Computed values

formula, space group, case, functional, remark, result, experiment
BaGaF5, P212121, -, DFT-r2SCAN, -, piezoelectric stress coefficient e33 maximized over crystal orientation 0.08 C/m2; maximum longitudinal piezoelectric strain coefficient 1.3 pC/N; largest piezoelectric shear constant d 5.6 pC/N; unsigned hydrostatic piezo coefficient dh 0.0 pC/N; effective g33 along the optimum direction 16.6 mV m/N; max. thickness-mode k² 0.1 %, -
monoclinic PdCo₂Te₃, P2₁/m, -, r2SCAN+rVV10, -, principal EFG component Vzz at the Pd site -4.59 ×10²¹ V/m²; electric field gradient asymmetry η at the palladium nucleus 0.03; abs(CQ) for Pd 73.2 MHz; highest nuclear quadrupole resonance frequency of palladium 22.0 MHz, -
rhombohedral CdRbAsO₄, R-3, -, DFT-r2SCAN, -, electron effective mass m* 0.45 m_e, -
hexagonal Ga₂Sm, P6/mmm, -, DFT-r2SCAN, -, shear modulus of elasticity 64 GPa; tensile modulus 151 GPa, -
orthorhombic TiCrZnS₄, Imma, -, DFT-HSE06, -, calculated band-gap energy 1.5 eV, -
SrAl3, P63/mmc, -, DFT-r2SCAN, -, mean atomic volume 22 Å3/atom, -
YScVFe3, P63mc, "double counting: fixed, bands: pbesol, kelvin: 600", PBEsol+DMFT at 600 K with a fixed double counting, -, magnetic-ion share of the DMFT DOS at the gap edge where that share is smaller (0 if gapless or if a wide band sets the gap) 0.00 %, -
tetragonal ordered Hf₀.₅Zr₀.₅AgGe₂, P4mm, -, DFT-r2SCAN, -, ε2^inter(0.5 eV) 34; ε2^inter(0.75 eV) 42; ε2^inter(1 eV) 40; ε2^inter(1.25 eV) 35; ε2^inter(1.5 eV) 30; ε2^inter(2 eV) 28, -
tetragonal RuFeTaTi, P4mm, -, DFT-r2SCAN, -, formation enthalpy -0.4 eV atom⁻¹, -
CdC10N2H8I2, Cmmm, -, r2SCAN+rVV10, -, "calculated monolayer bandgap Eg 1.28 eV; calculated minimum direct band gap of the monolayer 1.72 eV; calculated Eg (monolayer, with SOC) 1.19 eV", -
rhombohedral perovskite lanthanum aluminum oxide, -, uniaxially strained by +0.8% along [0001], HISS, -, calculated smallest valence-to-conduction band gap at the same k-point 6.151 eV, "unstrained LaAlO3 (R-3c): band gap = 5.6 eV (single crystal, optical measurement)"
PtGa2 on 6H-SiC(0001), -, -, r2SCAN with HSE06 band edges, this method failed its lab check, electron Schottky barrier 1.35 eV; hole Schottky barrier 1.56 eV, -
monoclinic InCdAgS₃, Cm, "vacancy on the sulfur sublattice (V_{S}), Wyckoff position 2a at (0.5, 0, 0.25), chemical potentials most favourable to the defect", r2SCAN+rVV10 with HSE06 band edges, -, formation energy with the Fermi level at midgap 1.45 eV, -
orthorhombic Sr₄AsNTe, Cmcm, -, DFT-HSE06, -, calculated band-gap energy 1.2 eV, -
hexagonal ordered Zr₀.₅Ti₀.₅B₂, P6/mmm, "(11-20) surface plane, thickness t = 4.6 Å", DFT-r2SCAN, -, work function 4.2 eV, -
tetragonal InMg₇, I4/mmm, "(114) surface plane, InMg7 termination above InMg7", DFT-r2SCAN, -, mean of the two principal surface stresses (tension positive) 1.2 N/m, -
orthorhombic Ga₉Co₃Y₂, Cmcm, -, DFT-r2SCAN, -, compression modulus 121 GPa, -
Ba3LaIrO6, R-3c, "(01-12) surface, ending in half a plane of BaLa over O", DFT-r2SCAN, "The ionisation energy lies outside the usual range, so it may be wrong", surface energy 1.2 J/m^2, -
TiRu3, Pm-3m, -, DFT-r2SCAN, -, density of states within about 0.2 eV of the Fermi energy 1.089 states/eV per atom; average Fermi velocity 4.607 10⁵ m/s, -
Y5TaRu6, Immm, -, DFT-r2SCAN, -, formation enthalpy -0.4 eV atom⁻¹, -
orthorhombic HfLiRbS₃, Cmcm, lithium on the hafnium site (Li_{Hf}), r2SCAN with HSE06 band edges, further charges may be stable, charge-state transition level (-3/-1) referenced to the VBM 1.04 eV; charge-state transition level (-3/-1) under the CBM 1.47 eV, -
alumotantite (aluminium tantalate), -, "ion: O, by: vacancy, directions: 3", "a search for hops corrected in HSE06 (with a learned potential, which alone relaxed some or all structures)", here with no correction for the supercell's size, Em(V_O) for 3D percolation (HSE06) 1.97 eV, -
monoclinic Ga₄Ca₃Si₂, C2/m, -, DFT-r2SCAN, -, unscreened plasma energy of the conduction electrons 2.85 eV; minimum unscreened ħω_p over polarizations 2.31 eV; lowest plasmon excitation energy 13.39 eV; solar absorptance of an opaque sample 48 %; luminous transmittance T_lum for a 10 nm thin film 25 %; hyperbolic bandwidth 0.00 eV, -
orthorhombic ordered Cd₀.₇₅Zn₀.₂₅Te₀.₂₅S₀.₇₅, Pmm2, -, DFT-PBEsol, -, compression modulus 58 GPa, -